RbSm2CuS4 (space group No. 63) by r2SCAN+rVV10 -> mean atomic volume 24.1 A^3/atom; vs experiment: volume = 24.17 Å³/atom (diffraction)
CaHCl2 (space group No. 2), selenium substitutional on chlorine (site 1 of 2), 1 in every 20 substituted by r2SCAN (remark: doubtful: the cell isn't fully relaxed) -> theoretical widest band gap in the vicinity of the Fermi level 3.937 eV, theoretical HOMO-LUMO gap 1.054 eV
C10H12Cl2N2Si (space group C2/c) by r2SCAN+rVV10 -> average Bader volume of N 12.4 Å3, average Bader volume of H 6.8 Å3, average Bader volume of Si 4.0 Å3, average Bader volume of C 11.0 Å3, average Bader volume of Cl 32.2 Å3
TiTa6Ru2 (space group No. 12) by r2SCAN -> elastic stiffness C44 92.3 GPa, elastic stiffness C55 86.4 GPa, elastic stiffness C66 86.8 GPa, elastic stiffness C15 5.8 GPa, elastic stiffness C25 -2.1 GPa, elastic stiffness C35 9.7 GPa
AgCuHgSiSe4 (space group No. 82) by r2SCAN+SOC (remark: The undoped crystal's own electrons and holes change the coefficient by 10 μV/K or more up to 10¹⁸ per cm³ at 300 K, up to 10¹⁹ at 600 K and up to 10²⁰ at 900 K, and the second set's often at heavier doping and lower temperature too. Those values, of which some even have their sign reversed, hang on the gap, and on giving electrons and holes the same relaxation time. r2SCAN usually makes a gap too narrow. HSE06 gives these bands a gap of 0.80 eV) -> intrinsic Seebeck coefficient at room temperature -204 μV K⁻¹, intrinsic Seebeck coefficient at 600 K -110 μV K⁻¹, intrinsic Seebeck coefficient at 900 K -101 μV K⁻¹
Ba3YIr2O9 (space group No. 164) by r2SCAN -> V_zz(Y) -1.22 ×10²¹ V/m², electric field gradient asymmetry η at the yttrium nucleus 0.00
Ba7MnFe6F34 (space group C2/m) by r2SCAN+U -> bulk modulus 57 GPa
C4H4CdN4O6 (space group P21/c) by r2SCAN+rVV10 -> elastic stiffness C44 3.4 GPa, elastic stiffness C55 14.7 GPa, elastic stiffness C66 3.7 GPa, elastic stiffness C15 -4.2 GPa, elastic stiffness C25 0.9 GPa, elastic stiffness C35 -10.3 GPa
YNi3/BeTe (001) interface by r2SCAN with HSE06 band edges (remark: this method failed its lab check) -> electron barrier height 0.94 eV, hole barrier height 1.47 eV
SeOCl2 (space group No. 29) by TASK -> harmonic average of the effective mass of holes over crystal directions 2.948 m_0
SrAgF5 (space group C2/c) by r2SCAN shifted to the HSE06 gap -> theoretical absorption onset relative to the band gap 0.00 eV, direct-transition absorption onset at α = 10 × 10⁴ cm⁻¹ 2.06 eV, limiting efficiency of a 0.5-micrometre-thick solar cell based on the direct absorption spectrum 22.0 %
ZnGeO2 (space group P212121) by r2SCAN -> mean atomic volume 14.3 A^3/atom